[experimental] ZrSiO4 (zircon, I41/amd, 24 atoms per cell): unit-cell volume = 262.2 Å³
[experimental] CH3NOSi (Pnma, 28 atoms per cell, single crystal, 138 K, single-crystal X-ray diffraction): unit-cell volume = 368.5 Å³